C [R-3m], -2.4% biaxial strain in the (0001) plane / GFN1-xTB (tight binding) / cell volume per atom 8 Å³ per atom [experiment: unstrained C (Fd-3m): volume 5.67 Å³/atom (313 K, diffraction)]
cubic GeS [Fm-3m] / DFT-r2SCAN / cell volume per atom 20 Å³ per atom [experiment: GeS (Pnma): volume 20.54 Å³/atom (diffraction)]
TiPt2H [I-4m2] / DFT-r2SCAN / cell volume per atom 13 Å³ per atom
Tc4CoAl2Ge [P4/mmm] / DFT-r2SCAN / cell volume per atom 13 Å³ per atom
NiCu2Al [F-43m] / DFT-PBEsol / cell volume per atom 12 Å³ per atom
NaCl-type InTe / PW91 / cell volume per atom 31 Å³ per atom [experiment: volume 29.22 Å³/atom (diffraction)]
(H3O)Br·H2O [P-1] / r2SCAN+rVV10 / cell volume per atom 11 Å³ per atom
NaOH [P213] / DFT-PBE / cell volume per atom 13 Å³ per atom [experiment: NaOH (P21/m): volume 10.98 Å³/atom (diffraction)]
LiMnB4 [P6/mmm] / DFT-r2SCAN / cell volume per atom 8 Å³ per atom
Li6OF4 [R-3m] / r2SCAN+rVV10 / cell volume per atom 9 Å³ per atom
MgNi2Pb [Fm-3m] / DFT-r2SCAN / cell volume per atom 15 Å³ per atom
TaVW2 [P4/mmm] / vdW-DF-cx / cell volume per atom 16 Å³ per atom
cubic BAs [F-43m], at 2.5 GPa / GFN1-xTB (tight binding) / cell volume per atom 13 Å³ per atom [experiment: BAs (F-43m) at ambient pressure: volume 13.63 Å³/atom (diffraction)]
ordered K0.5Na0.5InTe2 [I422] / DFT-r2SCAN / cell volume per atom 34 Å³ per atom
KFeF4 [Cmc2_1] / r2SCAN+rVV10 / cell volume per atom 14 Å³ per atom [experiment: KFeF4 (Pmn21): volume 15.11 Å³/atom (diffraction)]
GaAlP2 [P3m1], at 4 GPa / SCAN / cell volume per atom 20 Å³ per atom
γ-MoC / MACE-MPA-0 (machine-learned potential) / cell volume per atom 10 Å³ per atom
hcp Zn [P6_3/mmc], +1.2% biaxial strain in the (0001) plane / DFT-PBEsol / cell volume per atom 14 Å³ per atom [experiment: unstrained Zn (P63/mmc): volume 15.21 Å³/atom (diffraction)]
SrGaSiH [P3m1] / r2SCAN+rVV10 / cell volume per atom 18 Å³ per atom [experiment: volume 19.00 Å³/atom (diffraction)]
Tl2AgSbSe4 [R3m] / DFT-r2SCAN / cell volume per atom 26 Å³ per atom
ordered CaGe0.5Si0.5N2 [I-4] / DFT-r2SCAN / cell volume per atom 13 Å³ per atom
Na [P6_3/mmc] / SevenNet-0 (machine-learned potential) / cell volume per atom 38 Å³ per atom [experiment: volume 37.81 Å³/atom (5 K, diffraction)]
ordered Cs0.5K0.5Br [P4/mmm] / DFT-PBE / cell volume per atom 45 Å³ per atom
K2LiCrF6 [P4/mmm] / DFT-HSE06 / cell volume per atom 13 Å³ per atom